Al5Pt2Mg (No. 71) by r2SCAN → Pt 5d PDOS at EF (states/eV/Pt atom) 0.17, Al 3p PDOS at EF (states/eV/Al atom) 0.30
ZnAg6Ca2 (No. 164), (0001) facet, 12.1 Å thick film by r2SCAN → avg. NN distance rNN 2.753 Å, geometric slab thickness excluding atomic radii 10.04 Å, shortest interatomic distance 2.630 Å
C3H3BrO2 (No. 36), at 4 gigapascals by HSE06+D3 → cell volume per atom 10 Å³/atom; vs lab value: C3H3BrO2 (Cmc21) at ambient pressure: volume 12.01 Å³/atom (100 K, diffraction)
InN (P42/mnm) by r2SCAN → calculated minimum vertical band gap 0.145 eV; vs lab value: InN (wurtzite, P63mc): band gap 0.7 eV (298 K, approximate)
NaNbO3 (Pm-3m) by r2SCAN → distance to the convex hull 33 meV atom⁻¹, cohesive energy Ec 5.91 eV atom⁻¹, calculated density 4.42 g cm⁻³; vs lab value: NaNbO3 (orthorhombic, Pbcm): density 4.55 g/cm³
IrMnBr6 (No. 162) by r2SCAN+U+rVV10 → density of electronic states at εF 0.52 per eV per atom
h-BN (P63/mmc), interstitial B by r2SCAN+rVV10 with HSE06 band edges (remark: The perfect crystal gains by a distortion that a defect or a carrier set off in another calculation, so it is probably unstable at 0 K, and these numbers are for the undistorted form) → triple donor level (3+/2+) below Ec 4.44 eV, acceptor level (0/1-) below Ec 1.67 eV
SnB2O3F2 (P31m), N on O's site by r2SCAN+rVV10 with HSE06 band edges (remark: further charges may be stable) → acceptor level (0/1-) above Ev 1.51 eV, acceptor level (0/1-) below Ec 4.30 eV
Sc7As2Te2 (No. 44) by r2SCAN → cell volume per atom 22 Å³/atom
Sr6AsN2I3 (No. 12) by r2SCAN+rVV10 → calculated SOC-corrected minimum direct gap 2.02 eV
Sb4Se4I3Cl (No. 8) by rVV10 → lowest optical phonon frequency at Γ (imaginary shown as negative) 22.14 1/cm
NbTaRb6Se6Te2 (No. 8) by PET-OMAD-S+D3(BJ) (machine-learned potential) → enthalpy of formation -1.0 eV atom⁻¹
SnPt2La (No. 194) by r2SCAN → bare Drude plasma energy 5.29 eV, lowest of the three principal unscreened plasma energies 4.36 eV, lowest-energy plasmon 12.56 eV, LSPR quality factor −ε′/ε″ (λ = 633 nm) 0.24, solar absorptance at zero transmittance 43 %, VLT (10 nm film) 46 %
Ir3HoB2 (No. 191) by r2SCAN → imaginary part of the interband dielectric function at 3 eV 18, imaginary part of the interband dielectric function at 5 eV 10
SbAsO4 (No. 11), holes by HSE06+SOC → peak thermoelectric power factor per relaxation time at 300 K 24 ×10¹⁰ W/(m K² s), peak thermoelectric power factor per relaxation time at 600 K 55 ×10¹⁰ W/(m K² s), peak thermoelectric power factor per relaxation time at 900 K 79 ×10¹⁰ W/(m K² s)
UO2(C3H12N2)(SO4)2·H2O (No. 13) by r2SCAN+rVV10 → separation between the self-trapped electron level and the bottom of the conduction band 1.67 eV, stabilization energy due to electron self-trapping 0.84 eV
CaUBr6 (C2/c) by r2SCAN+rVV10 → spin splitting between the valence band edges 1.47 eV, energy of the other spin channel's band edge above the conduction band minimum 0.86 eV
L12-ordered Pt3Co, +1.5% (001) biaxial strain by PBEsol (remark: without LO-TO splitting) → highest Γ-point phonon frequency 202 1/cm
V6NiIr5 (P2/m) by r2SCAN → net magnetization 0.0 μB per atom
HfGa2ZnS6 (No. 164) by r2SCAN+rVV10 → cell volume per atom 21 Å³/atom
C12H18N2O4 (No. 4) by r2SCAN+rVV10 → ⟨V_Bader⟩(C) 7.6 Å3, ⟨V_Bader⟩(H) 6.3 Å3, ⟨V_Bader⟩(O) 15.7 Å3, ⟨V_Bader⟩(N) 11.3 Å3
USc3Na3Te8 (No. 166) by r2SCAN+rVV10 → highest spin moment in any atom-centred sphere 2.15 μ_B
Sn2CdBeAs4 (No. 82) by r2SCAN+rVV10 → average phonon frequency of the Be atoms 433 1/cm, average phonon frequency of the Cd atoms 108 1/cm, average phonon frequency of the Sn atoms 136 1/cm, average phonon frequency of the As atoms 171 1/cm
Al3Zn4AuSr2 (No. 115) by r2SCAN → number of electrons in occupied 5d states per Au atom 9.7, occupied Au 5d band center relative to the Fermi level -4.77 eV, number of electrons in occupied 3d states per Zn atom 10, occupied Zn 3d band center relative to the Fermi level -7.49 eV, number of electrons in occupied 3p states per Al atom 3.2, occupied Al 3p band center relative to the Fermi level -2.30 eV